{"formula": "Fe2PtPd4Ni5", "sg": "Pm", "case": "+1.5% biaxial strain in the (001) plane", "xc": "DFT (PBEsol)", "cell volume per atom [Å³ per atom]": 12.7}
{"formula": "Ca4Cl5F3", "sg": "Pm", "xc": "PET-MAD-S 1.6 (machine-learned potential)", "cell volume per atom [Å³ per atom]": 19.6}
{"formula": "MgYAg2 intermetallic", "sg": "P4/mmm", "xc": "HSE06 hybrid DFT", "cell volume per atom [Å³ per atom]": 21.5}
{"formula": "strontium aluminum silicide SrAl3Si", "sg": "I4mm", "xc": "LAK", "cell volume per atom [Å³ per atom]": 21.1}
{"formula": "perovskite CuF3K", "sg": "I4/mcm", "xc": "PBE+D3", "cell volume per atom [Å³ per atom]": 13.6, "experiment": "volume = 13.49 Å³/atom (diffraction)"}
{"formula": "MoGa intermetallic", "sg": "I4_1/amd", "xc": "DFT (PBEsol)", "cell volume per atom [Å³ per atom]": 15.2}
{"formula": "SbSe2", "sg": "C2/m", "xc": "r2SCAN+rVV10", "cell volume per atom [Å³ per atom]": 28.4}
{"formula": "SrMgSn2Se4", "sg": "Cmmm", "xc": "r2SCAN meta-GGA", "cell volume per atom [Å³ per atom]": 26.4}
{"formula": "lutetium titanium germanide LuTiGe", "sg": "P4/nmm", "xc": "r2SCAN meta-GGA", "cell volume per atom [Å³ per atom]": 20.0}
{"formula": "calcium zinc silicide CaZn4Si3", "sg": "P4/mmm", "xc": "r2SCAN meta-GGA", "cell volume per atom [Å³ per atom]": 17.4}
{"formula": "Zn7Al3 intermetallic", "sg": "C2/m", "xc": "r2SCAN meta-GGA", "cell volume per atom [Å³ per atom]": 15.0}
{"formula": "gamma-AlTi", "sg": "P4/mmm", "case": "-1% uniaxial strain along [001]", "xc": "EAM (force field)", "cell volume per atom [Å³ per atom]": 16.7}
{"formula": "Zr2Cr3Mn", "sg": "C2/m", "xc": "r2SCAN meta-GGA", "cell volume per atom [Å³ per atom]": 16.6}
{"formula": "potassium tin arsenide KSnAs", "sg": "P6_3mc", "xc": "r2SCAN+rVV10", "cell volume per atom [Å³ per atom]": 31.0, "experiment": "volume = 31.13 Å³/atom (diffraction)"}
{"formula": "La4S4SeTe", "sg": "C2/m", "xc": "HISS", "cell volume per atom [Å³ per atom]": 34.6}
{"formula": "barium calcium chromium fluoride BaCaCrF7", "sg": "P2_1/c", "xc": "r2SCAN+U", "cell volume per atom [Å³ per atom]": 14.2}
{"formula": "copper scandium gallium oxide Cu3Sc2GaO6", "sg": "P6_322", "xc": "r2SCAN meta-GGA", "cell volume per atom [Å³ per atom]": 12.1}
{"formula": "manganese iron silicide Mn2Fe3Si", "sg": "P4/nmm", "xc": "r2SCAN meta-GGA", "cell volume per atom [Å³ per atom]": 11.9}
{"formula": "Lu3HfZn2Al6 intermetallic", "sg": "R3m", "xc": "DFT (PBEsol)", "cell volume per atom [Å³ per atom]": 18.0}
{"formula": "potassium sodium zinc fluoride KNa2ZnF5", "sg": "Immm", "xc": "r2SCAN meta-GGA", "cell volume per atom [Å³ per atom]": 13.7}
{"formula": "CoIn2 intermetallic", "sg": "Fddd", "xc": "DFT (PBEsol)", "cell volume per atom [Å³ per atom]": 17.7, "experiment": "volume = 18.46 Å³/atom (diffraction)"}
{"formula": "scandium bismuth nitride Sc3BiN", "sg": "Pm-3m", "xc": "MS2", "cell volume per atom [Å³ per atom]": 18.2}
{"formula": "C4CuN4Ni", "sg": "Cmcm", "xc": "r2SCAN+rVV10", "cell volume per atom [Å³ per atom]": 14.5}
{"formula": "Li2ScPaSe4", "sg": "P2/m", "xc": "r2SCAN meta-GGA", "cell volume per atom [Å³ per atom]": 22.1}
{"formula": "potassium lithium yttrium fluoride KLiYF5", "sg": "P2_1/c", "xc": "r2SCAN meta-GGA", "cell volume per atom [Å³ per atom]": 13.7}
{"formula": "Ni2Rh2AsP", "sg": "P4mm", "xc": "r2SCAN meta-GGA", "cell volume per atom [Å³ per atom]": 12.5}
{"formula": "BaC4O4", "sg": "I4/mcm", "xc": "r2SCAN+rVV10", "cell volume per atom [Å³ per atom]": 13.7, "experiment": "volume = 13.94 Å³/atom (diffraction)"}
{"formula": "VRh3", "sg": "Pm-3m", "xc": "DFT (PBEsol)", "cell volume per atom [Å³ per atom]": 13.2, "experiment": "volume = 13.66 Å³/atom (diffraction)"}
{"formula": "CaCl2·H2O", "sg": "Pnma", "xc": "r2SCAN+rVV10", "cell volume per atom [Å³ per atom]": 14.9}
{"formula": "titanium arsenide TiAs", "sg": "P6_3/mmc", "xc": "r2SCAN meta-GGA", "cell volume per atom [Å³ per atom]": 17.3}
{"formula": "yttrium nickel boride YNiB2", "sg": "Amm2", "case": "+0.75% uniaxial strain along [100]", "xc": "DFT (PBEsol)", "cell volume per atom [Å³ per atom]": 13.4}
{"formula": "β-Cu3Ti", "xc": "r2SCAN meta-GGA", "cell volume per atom [Å³ per atom]": 12.6}